## potassium bromate (R3m)
PET-OMat-S (machine-learned potential) results
elastic constant C44: 7.41 GPa
Poisson's ratio (Hill average): 0.232
longitudinal speed of sound in a polycrystal: 2.833 km/s
transverse speed of sound in a polycrystal: 1.675 km/s
elastic Debye temperature: 207.2 K

## Hf1 S3 Sn1 (Pnma)
r2SCAN results
bulk modulus: 23 GPa

## Ag1 Br4 Rb3 (Pm-3m)
PBE results
mean electron mass: 0.34 m_e

## Ta1 W2 (I4/mmm)
r2SCAN results
elastic Debye temperature: 340.0 K

## Ge1 Ta1 Ti2 (P4/mmm)
anisotropic Eliashberg theory in PBEsol results
superconducting temperature by anisotropic Eliashberg theory: 1.2 K

## CoRe2O8 (Cm)
r2SCAN+U results
density: 4.06 g/cm³
energy above competing phases: 72 meV/atom
experiment: CoRe2O8 (phase not stated): density = 5.33 g/cm³

## Ag1 Cr2 Li3 O8 (C2)
HSE06 results
calculated least direct gap: 2.86 eV

## cubic potassium tantalum oxide
r2SCAN+rVV10 results
energy of formation: -3.0 eV/atom
experiment: formation enthalpy = -1408 kJ/mol (perovskite, powder, calorimetry)